Sc2AlC2 (space group I4/mmm) was studied in AM05, where its density of states within about 0.2 eV of the Fermi level equals 0.503 states/eV per atom. As measured, HfN (Fm-3m) has a plasma energy of 7.3 eV (film, 295 K, Drude-Lorentz fit to published optical spectra). Within r2SCAN, rock-salt hafnium nitride (space group Fm3̄m) (+2.4% isotropic strain within the (110) plane) is found to have a density of states within about 0.2 eV of the Fermi level of 0.299 states/eV per atom, a mean Fermi velocity of 10.87 10⁵ m/s, a Drude plasma energy (mean over directions) of 9.014 eV, a resistivity times mean free path, ρλ (mean over directions) of 6.982 10⁻¹⁶ Ω m², an energy relative to the unstrained cell of 21.25 meV/atom and a mean in-plane stress, positive in tension of 11.81 GPa. Measurements on unstrained Ti (P63/mmc) find a plasma energy of 2.52 eV (Drude fit by eye to infrared optical constants). Within PBEsol, Ti (space group P6/mmm) (-0.5% biaxial strain in the (0001) plane) is found to have a density of states within about 0.2 eV of the Fermi level of 0.957 states/eV per atom, a mean Fermi velocity of 2.414 10⁵ m/s, a Drude plasma energy (mean over directions) of 3.360 eV, a Drude plasma energy (in the basal plane) of 3.396 eV, a Drude plasma energy (along c) of 3.287 eV and a resistivity times mean free path, ρλ (mean over directions) of 13.35 10⁻¹⁶ Ω m². anti-NiAs-type niobium nitride (-1.2% isotropic strain within the (0001) plane) was studied in revPBE, where its density of states within about 0.2 eV of the Fermi level equals 0.185 states/eV per atom and its mean Fermi velocity equals 4.646 10⁵ m/s. Within PBE, Cd₃Ag₅ (space group Pm) is found to have a density of states within about 0.2 eV of the Fermi level of 0.297 states/eV per atom. HfZrCAs (space group P3m1) was studied in PBE, where its density of states within about 0.2 eV of the Fermi level equals 0.671 states/eV per atom and its mean Fermi velocity equals 2.983 10⁵ m/s. B2 ruthenium aluminide was studied in PBE, where its density of states within about 0.2 eV of the Fermi level equals 0.774 states/eV per atom, its mean Fermi velocity equals 5.665 10⁵ m/s, its Drude plasma energy (mean over directions) equals 7.852 eV and its resistivity times mean free path, ρλ (mean over directions) equals 5.540 10⁻¹⁶ Ω m². AuIn2 (space group Fm-3m) (at 1 GPa) was studied in LAK, where its density of states within about 0.2 eV of the Fermi level equals 0.290 states/eV per atom and its mean Fermi velocity equals 12.93 10⁵ m/s. calcium (space group Im3̄m) was studied in LDA, where its density of states within about 0.2 eV of the Fermi level equals 1.298 states/eV per atom, its mean Fermi velocity equals 2.689 10⁵ m/s, its Drude plasma energy (mean over directions) equals 2.628 eV, its resistivity times mean free path, ρλ (mean over directions) equals 25.43 10⁻¹⁶ Ω m² and its energy relative to the fcc structure equals 10.74 meV/atom. Within PBEsol, a (001)-oriented film of ordered W₀.₅Mo₀.₅ (~9 Å thick ({110} of the parent cubic lattice), outermost Mo replaced by Ta) is found to have a density of states within about 0.2 eV of the Fermi level of 0.737 states/eV per atom. The (010) face of FeCoB₂ (space group P2₁/m) (9.0 Å thick) was studied in PBE, where its density of states within about 0.2 eV of the Fermi level equals 0.631 states/eV per atom, its spin polarisation near the Fermi level equals -53.51 % and its largest spin moment on one atom equals 1.817 μB. Within PBE, strontium monosilicide (space group Cmcm) (lattice parameters set to CaSi values) is found to have a density of states within about 0.2 eV of the Fermi level of 0.352 states/eV per atom. Within PBE, L12 TiPd₃ (remark: doubtful) is found to have a density of states within about 0.2 eV of the Fermi level of 0.358 states/eV per atom. TiRuAgAl (space group I4̄m2) was studied in r2SCAN, where its density of states within about 0.2 eV of the Fermi level equals 0.612 states/eV per atom, its mean Fermi velocity equals 3.710 10⁵ m/s, its Drude plasma energy (mean over directions) equals 4.460 eV, its Drude plasma energy (in the basal plane) equals 4.732 eV, its Drude plasma energy (along c) equals 3.861 eV and its resistivity times mean free path, ρλ (mean over directions) equals 11.52 10⁻¹⁶ Ω m². Within PW91, ZrTiC (space group R3m) is found to have a density of states within about 0.2 eV of the Fermi level of 0.538 states/eV per atom, a mean Fermi velocity of 3.258 10⁵ m/s, a Drude plasma energy (mean over directions) of 3.551 eV, a Drude plasma energy (in the basal plane) of 3.848 eV, a Drude plasma energy (along c) of 2.866 eV and a resistivity times mean free path, ρλ (mean over directions) of 14.85 10⁻¹⁶ Ω m². HfRu (space group Pm3̄m) (lattice parameters set to TiRu values) was studied in PBEsol, where its density of states within about 0.2 eV of the Fermi level equals 0.225 states/eV per atom, its mean Fermi velocity equals 8.597 10⁵ m/s, its Drude plasma energy (mean over directions) equals 5.911 eV and its resistivity times mean free path, ρλ (mean over directions) equals 13.35 10⁻¹⁶ Ω m². C15 ZrMo₂ (under 10 GPa pressure) was studied in vdW-DF-C09, where its density of states within about 0.2 eV of the Fermi level equals 0.529 states/eV per atom. L12 trinickel silicide (uniaxial strain ε = -2.4% along [110]) was studied in LDA (remark: doubtful), where its density of states within about 0.2 eV of the Fermi level equals 0.430 states/eV per atom. Within r2SCAN, rock-salt hafnium carbide (space group Fm3̄m) (applied [001]–[110] shear of +1.5%) is found to have a density of states within about 0.2 eV of the Fermi level of 0.123 states/eV per atom, a Drude plasma energy (mean over directions) of 3.696 eV, a resistivity times mean free path, ρλ (mean over directions) of 27.56 10⁻¹⁶ Ω m², an energy relative to the unstrained cell of 1.650 meV/atom and a shear stress of 2.810 GPa. TaNb₂N₃ (space group P6̄2m) (lattice parameters set to TaW₂N₃ values) was studied in LDA, where its density of states within about 0.2 eV of the Fermi level equals 0.085 states/eV per atom. Within r2SCAN, MoSiC₂ (space group P6₃mc) (lattice parameters set to ZrSiC₂ values) (remark: doubtful) is found to have a density of states within about 0.2 eV of the Fermi level of 0.380 states/eV per atom. The (001) face of tantalum digermanide (space group Fddd) (11.1 Å thick) was studied in PBEsol, where its density of states within about 0.2 eV of the Fermi level equals 0.637 states/eV per atom. rock-salt niobium carbide (under 3 GPa pressure) was studied in RPBE, where its density of states within about 0.2 eV of the Fermi level equals 0.373 states/eV per atom, its mean Fermi velocity equals 8.002 10⁵ m/s, its Drude plasma energy (mean over directions) equals 7.439 eV and its resistivity times mean free path, ρλ (mean over directions) equals 7.185 10⁻¹⁶ Ω m². rock-salt VC (space group Fm-3m) was studied in r2SCAN, where its density of states within about 0.2 eV of the Fermi level equals 0.545 states/eV per atom and its mean Fermi velocity equals 4.848 10⁵ m/s.